DFT results

| Crystal | Space group | System | Method | Result | lab value |
|---|---|---|---|---|---|
| Rb2NaRhBr6 | P-3m1 | - | hybrid DFT (HSE06) | calculated minimum direct band gap 3.198 eV | - |
| CsAgC2 | P4/mmm | - | HLE16 | calculated minimum direct band gap 3.981 eV | - |
| CuGePO | R3m | - | hybrid DFT (HSE06) | calculated minimum direct band gap 1.698 eV; harmonic average of the effective mass of holes over crystal directions 0.381 m0 | - |
| SiO2 (silica) | P6322 | -2.4% axial strain along [0001] at fixed cross-section | hybrid DFT (HSE06) | calculated minimum direct band gap 7.343 eV; harmonic average of the effective mass of holes over crystal directions 1.558 m0; strain energy per atom 7.649 meV/atom; σ (uniaxial, tension positive) -6.040 GPa | unstrained SiO2 (P42/mnm): optical gap 8.75 eV (single crystal, 290 K, optical absorption threshold) |
| CsRb2AgF4 | Imm2 | - | PBE0 | calculated minimum direct band gap 4.762 eV | - |
| YScIn2N4 | P4mm | - | LDA (VWN) | calculated minimum direct band gap 0.550 eV | - |
| higher manganese silicide Mn4Si7 | - | under uniaxial strain of +0.8% in the [001] direction | DFT-PBEsol | calculated minimum direct band gap 0.800 eV | Mn4Si7 (P-4c2): smallest direct gap 0.9 eV (film, optical absorption) |
| Na2HgSnSSe3 | Cm | - | v2-sregTM | calculated minimum direct band gap 1.009 eV | - |